[r2SCAN+rVV10] wurtzite CdS: E_f = -0.8 eV atom⁻¹ [experiment: formation enthalpy -149.4 kJ/mol (hexagonal, 298 K)]
[r2SCAN] YPt2B in P6222: E_f = -1.1 eV atom⁻¹
[r2SCAN] AgKBr2 in P4/mmm, #123: E_f = -1.1 eV atom⁻¹
[r2SCAN] InZrPt2 in Fm-3m, #225: E_f = -0.9 eV atom⁻¹
[PBE] Y2O2Te in I4/mmm, #139: E_f = -3.0 eV atom⁻¹
[r2SCAN] SrOBr2 in R3m: E_f = -1.7 eV atom⁻¹
[r2SCAN] La3B2N3 in P2/m, #10: E_f = -1.2 eV atom⁻¹
[r2SCAN] SnRu4Zr3Te2 in P3m1, #156: E_f = -0.7 eV atom⁻¹
[r2SCAN] Cd3Lu in Cmcm, #63: E_f = -0.3 eV atom⁻¹
[PBE] CuRh in Pmmn, #59 (remark: doubtful: it includes the strain energy of another functional's geometry): E_f = 0.1 eV atom⁻¹
[r2SCAN] Ti2HfScN4 in P6_3/mmc, #194: E_f = -2.0 eV atom⁻¹
[r2SCAN] Cu3Au-type Cu3Pt (remark: doubtful: it includes the strain energy of another functional's geometry): E_f = -0.2 eV atom⁻¹ [experiment: formation enthalpy -43.2 kJ/mol]
[r2SCAN] CaLu3Au4 in Im-3m: E_f = -0.9 eV atom⁻¹
[r2SCAN] Cd3Nb in Pm-3m, #221: E_f = 0.1 eV atom⁻¹
[r2SCAN] double perovskite CaBa2TeO6: E_f = -2.6 eV atom⁻¹
[r2SCAN+rVV10] MgLi2SiSe4 in I-42m, #121: E_f = -1.1 eV atom⁻¹
[r2SCAN] CuNaO in I4/mmm, #139: E_f = -1.1 eV atom⁻¹
[optB86b-vdW] BiNH2Se in Immm, #71: E_f = -0.2 eV atom⁻¹
[PBEsol] NaTeF5 in Cm, #8: E_f = -2.3 eV atom⁻¹
[r2SCAN+rVV10] Th2GeSi3 in Imm2, #44: E_f = -0.6 eV atom⁻¹
[r2SCAN] Nb3AlO6 in P6_322, #182: E_f = -2.7 eV atom⁻¹
[r2SCAN+rVV10] LiH6AsO6 in P1: E_f = -1.3 eV atom⁻¹
[r2SCAN] Pt6LiSb in Fm-3m, #225: E_f = -0.3 eV atom⁻¹
[LDA] ThTe3 in P2_1/m, #11 (remark: doubtful: it includes the strain energy of another functional's geometry): E_f = -0.9 eV atom⁻¹